1. EuH2S2 [P-3m1]: r²SCAN+rVV10 volume 20.4 Å³ per atom
2. Cs5Hg6Sn5F29 [P2/m]: GLLB-SC calculated excess of the least direct gap over the band gap in GLLB-SC 0.08 eV
3. VWP2 [P-3m1]: r²SCAN share of sunlight that a flat surface absorbs 44 %, plasmonic quality −ε1/ε2 at 633 nm 0.00, reflectance at 633 nm 53 %
4. K2LiAlH6 [P-3m1]: r²SCAN magnetic moment 0.00 μB per atom
5. LiVSi2O6 [P21/c]: r²SCAN+U calculated least direct gap 1.83 eV
6. knorringite (Mg3Cr2Si3O12): r²SCAN+U density 3.85 g/cm³, energy above competing phases 49 meV/atom; vs experiment: density = 3.86 g/cm³ (knorringite)
7. AgSb2Se3I [P21/m]: r²SCAN calculated band gap 0.74 eV
8. Na3As-type Na3Sb: r²SCAN, of the electrons alone refractive index 2.662, birefringence 0.026
9. CeNi4B [P6/mmm]: r²SCAN shear modulus 77 GPa, Young's modulus 200 GPa
10. K2NaCrAs2 [C2/m]: r²SCAN volume 29.4 Å³ per atom
11. CoS2 [Pa-3], u: 8.1, j: 0.5, double counting: fixed, kelvin: 600: PBEsol+DMFT at 600 K with U = 8.1 eV, J = 0.5 eV and a fixed double counting magnetic ions' share of the states at the poorer edge of the gap by DMFT, taken as 0 if there is no gap or a wide band sets it 0.0 %
12. ScBe [Pm-3m]: PBEsol with the coupling to phonons Sommerfeld coefficient γ 6.15 mJ/(mol K²)
13. NaIrS2 [R-3m]: r²SCAN+rVV10 formation energy -0.84 eV per atom
14. MgB4O7 [R-3]: DD-RSH-CAM calculated band gap 10.13 eV
15. rock-salt InN [Fm-3m], started as Cmcm: PET-OMAD-S (machine-learned potential) volume 12.6 Å³ per atom; vs experiment: InN (P63mc): volume = 15.39 Å³/atom (diffraction)
16. Ni3Pd [P63/mmc]: PET-OMat-S (machine-learned potential) bulk modulus 187 GPa